First-principles data

[r2SCAN+D4] N₂S₃Br [P1̄]: volume = 20.7 Å^3/atom
[PBE+D3] AgSb [P6̄m2]: lowest q = 0 optical phonon frequency ν_opt (minus sign if imaginary) = 52.88 cm⁻¹
[r2SCAN+rVV10] Si2O3F2 [Cc]: K_0 = 21 GPa
[r2SCAN+rVV10] Cs2AgGeBr2Cl4 [I4/mmm]: E_form = -1.43 eV per atom
[vdW-DF-C09] TaAl₃ [I4/mmm], in the HfAl₃ lattice: electronic density of states near the Fermi level (within about 0.2 eV) = 0.188 states/eV per atom, mean Fermi velocity ⟨v_F⟩ = 3.473 10⁵ m/s
[GGA-PBEsol] AlBPSb [P3m1], external pressure of 9 GPa: volume = 17.8 Å^3/atom
[an independent-particle absorption spectrum (r2SCAN+rVV10, shifted to HSE06's gap)] RbGeBr₃ [R3m]: photovoltaic efficiency limit for an absorber thickness of 100 nm = 20.5 %, birefringence value (Δn) at λ = 589 nm = 0.032, n(589 nm) = 2.64, calculated energy of the absorption threshold above the fundamental gap = 0.11 eV
[r2SCAN+rVV10] K₂ZnO₂(121) [Ibam]: surface energy = 0.58 J m⁻²
[r2SCAN meta-GGA] CsPd5As3 [Cmcm]: calculated density = 8.26 g/cm³, decomposition energy (negative if stable) = 23 meV per atom, cohesive energy (E_coh) = 3.77 eV per atom, total density of states (TDOS) at E_F = 0.47 per eV per atom
[r2SCAN+rVV10] SrSO₄ [P2₁/c]: volume = 13.0 Å^3/atom [measured: SrSO4 (Pnma): volume = 12.78 Å³/atom (diffraction)]
[PET-OMAD-S (machine-learned potential)] rock-salt SnAs [Fm-3m]: Voigt–Reuss–Hill shear modulus = 29.37 GPa, Young's modulus E in the Hill approximation = 77.20 GPa, stiffness matrix element C11 = 134.7 GPa, stiffness matrix element C12 = 36.55 GPa, stiffness matrix element C44 = 20.55 GPa, ν_H = 0.314
[GGA-PBEsol] half-Heusler MgCuSb [F4̄3m]: calculated density = 5.938 g/cm³, average distance from each atom to its closest neighbor = 2.670 Å, unit-cell edge length a = 6.167 Å, mean distance between the antimony site and the 4 closest atoms = 2.670 Å [measured: a = 6.152 Å (cubic fluorite-like)]
[r2SCAN+rVV10] MgAl₂As₂ [R3̄m]: calculated density = 3.57 g/cm³, decomposition energy (negative if stable) = 118 meV per atom, cohesive energy (E_coh) = 3.55 eV per atom
[r2SCAN+rVV10] Zr₃SnB(110) [Pm3̄m]: surface energy = 2.09 J m⁻²
[GGA-PBEsol] SrCu₂Ga [R3̄m]: calculated density = 5.83 g/cm³, total density of states (TDOS) at E_F = 0.47 per eV per atom
[HSE06@PBE] RbCsAu₆S₄ [Cm]: calculated minimum direct energy gap = 2.438 eV
[r2SCAN+U] Na2NiPdF6 [P21/c]: calculated density = 4.44 g/cm³, decomposition energy (negative if stable) = 7 meV per atom
[r2SCAN meta-GGA] VCr₂C₂ [Cmcm]: volume = 9.5 Å^3/atom [measured: volume = 9.27 Å³/atom (diffraction)]
[PBE+D3] SnS2 [Fd-3m], (001) surface, 7.8 Å film: calculated band gap E_g = 1.08 eV [measured: bulk SnS2 (hexagonal, P-3m1): band gap = 2.22 eV (300 K)]
[r2SCAN+U] Li₅CrF₇ [P1] (remark: the magnetic order is undecided): largest atom-resolved magnetic moment = 3.09 μB, volume magnetization μ_0M = 0.37 T, energy advantage of parallel spin alignment over the best alternative arrangement = 0.0 meV per magnetic atom
[the Bethe-Salpeter equation (on r2SCAN's bands)] alpha-quartz GeO₂ [P3₁21]: total oscillator strength of the lowest bright exciton = 0.23 per nm³, ΔE_ST = 262.5 meV, polarization-maximized oscillator strength of the lowest bright excitonic transition = 0.3 per nm³, lowest singlet exciton binding energy from the Bethe–Salpeter equation = 0.702 eV, energy separation from S_1 to the first bright excitonic state = 0.000 meV
[r2SCAN+rVV10] YNi₂Be₂ [I4/mmm]: volume = 13.1 Å^3/atom
[GGA-PBEsol] MgZrPt [F4̄3m]: calculated density = 8.19 g/cm³, total density of states (TDOS) at E_F = 1.75 per eV per atom
[GGA-PBE] BeZnS₂ [P4̄m2], -1.2% [001] uniaxial strain (remark: doubtful): electron effective mass = 0.42 m_0